crystal; space group; method; result; lab value
MnRhPt6; P4/mmm; DFT (r2SCAN); "energy above hull (E_hull) 28 meV per atom; cohesive energy (E_coh) 5.60 eV per atom; total DOS at the Fermi energy 1.29 per eV per atom; band-structure Sommerfeld coefficient γ_band 24.24 mJ/(mol K²); theoretical density 18.39 g/cm³; formation energy with SOC -0.241 eV per atom"; -
BaGa₂AlGe; Imm2, orthorhombic; DFT (r2SCAN); "energy above hull (E_hull) 84 meV per atom; cohesive energy (E_coh) 3.45 eV per atom; total DOS at the Fermi energy 0.26 per eV per atom; band-structure Sommerfeld coefficient γ_band 3.05 mJ/(mol K²); theoretical density 5.50 g/cm³"; -
Ti3ZnN; P63/mmc; DFT (r2SCAN); "energy above hull (E_hull) 101 meV per atom; cohesive energy (E_coh) 4.97 eV per atom; total DOS at the Fermi energy 0.30 per eV per atom; band-structure Sommerfeld coefficient γ_band 3.55 mJ/(mol K²); theoretical density 5.43 g/cm³"; -
Y₄NS₃; I4/mmm, tetragonal; DFT (r2SCAN); "energy above hull (E_hull) 99 meV per atom; cohesive energy (E_coh) 5.86 eV per atom; total DOS at the Fermi energy 0.34 per eV per atom; band-structure Sommerfeld coefficient γ_band 6.48 mJ/(mol K²); theoretical density 4.91 g/cm³"; -
Zr₂Rh₅Ga; Pbam, orthorhombic; DFT (r2SCAN); "energy above hull (E_hull) 0.0 meV per atom; cohesive energy (E_coh) 6.08 eV per atom; total DOS at the Fermi energy 0.55 per eV per atom; band-structure Sommerfeld coefficient γ_band 10.48 mJ/(mol K²); theoretical density 10.43 g/cm³"; -
K₃Mn₂O₈; R3̄m, rhombohedral; r²SCAN+U; "energy above hull (E_hull) 41 meV per atom; total DOS at the Fermi energy 0.29 per eV per atom; band-structure Sommerfeld coefficient γ_band 9.0 mJ/(mol K²); theoretical density 2.95 g/cm³"; -
Ti₂CoZn; P4/mmm, tetragonal; DFT (r2SCAN); "energy above hull (E_hull) 39 meV per atom; cohesive energy (E_coh) 4.19 eV per atom; total DOS at the Fermi energy 0.72 per eV per atom; band-structure Sommerfeld coefficient γ_band 6.84 mJ/(mol K²); theoretical density 6.36 g/cm³"; -
Rh2PtBi4; Fdd2; DFT (r2SCAN); "energy above hull (E_hull) 46 meV per atom; cohesive energy (E_coh) 3.85 eV per atom; total DOS at the Fermi energy 0.67 per eV per atom; band-structure Sommerfeld coefficient γ_band 10.99 mJ/(mol K²); theoretical density 12.34 g/cm³; formation energy with SOC -0.107 eV per atom"; -
SrPdIn; Pnma, orthorhombic; DFT (r2SCAN); "energy above hull (E_hull) 0.0 meV per atom; cohesive energy (E_coh) 3.49 eV per atom; total DOS at the Fermi energy 0.49 per eV per atom; band-structure Sommerfeld coefficient γ_band 3.48 mJ/(mol K²); theoretical density 6.86 g/cm³"; -
HfTaGe; P4/nmm, tetragonal; DFT (r2SCAN); "energy above hull (E_hull) 22 meV per atom; cohesive energy (E_coh) 6.68 eV per atom; total DOS at the Fermi energy 0.35 per eV per atom; band-structure Sommerfeld coefficient γ_band 2.49 mJ/(mol K²); theoretical density 13.11 g/cm³; formation energy with SOC -0.621 eV per atom"; -
Zr2Cu3Al; P63/mmc; DFT (r2SCAN); "energy above hull (E_hull) 27 meV per atom; cohesive energy (E_coh) 4.74 eV per atom; total DOS at the Fermi energy 0.65 per eV per atom; band-structure Sommerfeld coefficient γ_band 9.24 mJ/(mol K²); theoretical density 7.06 g/cm³"; -
ZnPtTaO₆; P4₂nm, tetragonal; DFT (r2SCAN); "energy above hull (E_hull) 91 meV per atom; cohesive energy (E_coh) 5.28 eV per atom; total DOS at the Fermi energy 0.30 per eV per atom; band-structure Sommerfeld coefficient γ_band 6.39 mJ/(mol K²); theoretical density 8.86 g/cm³; formation energy with SOC -1.720 eV per atom"; -
Sc₆CS₂; P2₁/c, monoclinic; DFT (r2SCAN); "energy above hull (E_hull) 85 meV per atom; cohesive energy (E_coh) 5.29 eV per atom; total DOS at the Fermi energy 0.78 per eV per atom; band-structure Sommerfeld coefficient γ_band 16.56 mJ/(mol K²); theoretical density 3.41 g/cm³"; -
RhPd₃Sb₂; C2/m, monoclinic; DFT (r2SCAN); "energy above hull (E_hull) 115 meV per atom; cohesive energy (E_coh) 4.16 eV per atom; total DOS at the Fermi energy 0.59 per eV per atom; band-structure Sommerfeld coefficient γ_band 8.40 mJ/(mol K²); theoretical density 10.58 g/cm³; formation energy with SOC -0.343 eV per atom"; -
AlCr₄Se₈; F4̄3m, cubic; DFT (r2SCAN); "energy above hull (E_hull) 11 meV per atom; cohesive energy (E_coh) 3.74 eV per atom; total DOS at the Fermi energy 0.68 per eV per atom; band-structure Sommerfeld coefficient γ_band 20.8 mJ/(mol K²); theoretical density 5.10 g/cm³"; -
Y4HfN5; I4; DFT (r2SCAN); "energy above hull (E_hull) 12 meV per atom; cohesive energy (E_coh) 6.65 eV per atom; total DOS at the Fermi energy 0.14 per eV per atom; band-structure Sommerfeld coefficient γ_band 3.3 mJ/(mol K²); theoretical density 7.22 g/cm³; formation energy with SOC -1.966 eV per atom"; -
Pd9Te4; P21/c; DFT (r2SCAN); "energy above hull (E_hull) 7 meV per atom; cohesive energy (E_coh) 3.85 eV per atom; total DOS at the Fermi energy 0.36 per eV per atom; band-structure Sommerfeld coefficient γ_band 11.0 mJ/(mol K²); theoretical density 10.29 g/cm³; formation energy with SOC -0.303 eV per atom"; density = 10.64 g/cm³ (telluropalladinite, calculated from cell, X-ray)
MgPt8; I4/mmm; DFT (r2SCAN); "energy above hull (E_hull) 16 meV per atom; cohesive energy (E_coh) 5.53 eV per atom; total DOS at the Fermi energy 0.91 per eV per atom; band-structure Sommerfeld coefficient γ_band 19.17 mJ/(mol K²); theoretical density 19.23 g/cm³; formation energy with SOC -0.279 eV per atom"; -
Cu2InCl6; C2/c; r²SCAN+U+rVV10; "energy above hull (E_hull) 62 meV per atom; total DOS at the Fermi energy 0.10 per eV per atom; band-structure Sommerfeld coefficient γ_band 2.07 mJ/(mol K²); theoretical density 3.61 g/cm³"; -
Ag₄Sn₂Se₅; R3̄m, rhombohedral; r²SCAN+rVV10; "energy above hull (E_hull) 137 meV per atom; cohesive energy (E_coh) 3.17 eV per atom; total DOS at the Fermi energy 0.49 per eV per atom; band-structure Sommerfeld coefficient γ_band 12.8 mJ/(mol K²); theoretical density 6.47 g/cm³; formation energy with SOC -0.151 eV per atom"; -
Sc₂ZrN₃; P3̄m1, trigonal; DFT (r2SCAN); "energy above hull (E_hull) 11 meV per atom; cohesive energy (E_coh) 6.82 eV per atom; total DOS at the Fermi energy 0.16 per eV per atom; band-structure Sommerfeld coefficient γ_band 2.34 mJ/(mol K²); theoretical density 5.33 g/cm³"; -
SrCa₂Al₉; R3̄m, rhombohedral; DFT (r2SCAN); "energy above hull (E_hull) 22 meV per atom; cohesive energy (E_coh) 3.46 eV per atom; total DOS at the Fermi energy 0.43 per eV per atom; band-structure Sommerfeld coefficient γ_band 12.1 mJ/(mol K²); theoretical density 2.73 g/cm³"; -
La₅NiGe₃; P6₃/mcm, hexagonal; DFT (r2SCAN); "energy above hull (E_hull) 105 meV per atom; cohesive energy (E_coh) 4.71 eV per atom; total DOS at the Fermi energy 0.77 per eV per atom; band-structure Sommerfeld coefficient γ_band 16.20 mJ/(mol K²); theoretical density 6.35 g/cm³"; -
PdTe; R3̄m, rhombohedral; r²SCAN+rVV10; "energy above hull (E_hull) 72 meV per atom; cohesive energy (E_coh) 3.78 eV per atom; total DOS at the Fermi energy 0.49 per eV per atom; band-structure Sommerfeld coefficient γ_band 2.32 mJ/(mol K²); theoretical density 8.58 g/cm³; formation energy with SOC -0.296 eV per atom"; "PdTe (P63/mmc): cohesive energy = 626 kJ/mol, or 3.24 eV per atom (heats of formation), Sommerfeld coefficient = 6.3 mJ/(mol K²) (below 10 K, from the heat capacity, on a polycrystal); PdTe (kotulskite, P63/mmc): formation enthalpy = -37.7 kJ/mol (298.15 K); PdTe (kotulskite, nickeline type, P63/mmc): density = 9.18 g/cm³"
Na₄TlCu₃F₁₂; Im3̄, cubic; r²SCAN+U; "energy above hull (E_hull) 101 meV per atom; total DOS at the Fermi energy 0.76 per eV per atom; band-structure Sommerfeld coefficient γ_band 35.8 mJ/(mol K²); theoretical density 4.51 g/cm³; formation energy with SOC -2.259 eV per atom"; -
CaPt₂In₇; I4/mmm, tetragonal; DFT (r2SCAN); "energy above hull (E_hull) 5 meV per atom; cohesive energy (E_coh) 3.56 eV per atom; total DOS at the Fermi energy 0.30 per eV per atom; band-structure Sommerfeld coefficient γ_band 7.1 mJ/(mol K²); theoretical density 8.85 g/cm³; formation energy with SOC -0.531 eV per atom"; -
K₂Zn₃ScF₁₂; R3̄m, rhombohedral; DFT (r2SCAN); "energy above hull (E_hull) 45 meV per atom; cohesive energy (E_coh) 4.08 eV per atom; total DOS at the Fermi energy 0.21 per eV per atom; band-structure Sommerfeld coefficient γ_band 9.2 mJ/(mol K²); theoretical density 3.27 g/cm³"; -
Sc₄Ag₂InAl; R3̄m, rhombohedral; DFT (r2SCAN); "energy above hull (E_hull) 10 meV per atom; cohesive energy (E_coh) 3.88 eV per atom; total DOS at the Fermi energy 0.60 per eV per atom; band-structure Sommerfeld coefficient γ_band 11.36 mJ/(mol K²); theoretical density 5.41 g/cm³"; -
MnCoGa₂; P4/mmm, tetragonal; DFT (r2SCAN); "energy above hull (E_hull) 41 meV per atom; cohesive energy (E_coh) 3.60 eV per atom; total DOS at the Fermi energy 0.29 per eV per atom; band-structure Sommerfeld coefficient γ_band 2.76 mJ/(mol K²); theoretical density 8.05 g/cm³"; -
Ag3(AsO4)2; P-1; DFT (r2SCAN); "energy above hull (E_hull) 40 meV per atom; cohesive energy (E_coh) 3.62 eV per atom; total DOS at the Fermi energy 0.16 per eV per atom; band-structure Sommerfeld coefficient γ_band 4.8 mJ/(mol K²); theoretical density 5.48 g/cm³"; -
Pd₃Pt₂Ga₂; C2/m, monoclinic; DFT (r2SCAN); "energy above hull (E_hull) 47 meV per atom; cohesive energy (E_coh) 4.70 eV per atom; total DOS at the Fermi energy 0.45 per eV per atom; band-structure Sommerfeld coefficient γ_band 7.49 mJ/(mol K²); theoretical density 13.54 g/cm³; formation energy with SOC -0.492 eV per atom"; -
YSc3Ni8; P3m1; DFT (r2SCAN); "energy above hull (E_hull) 27 meV per atom; cohesive energy (E_coh) 4.88 eV per atom; total DOS at the Fermi energy 0.69 per eV per atom; band-structure Sommerfeld coefficient γ_band 19.4 mJ/(mol K²); theoretical density 6.92 g/cm³"; -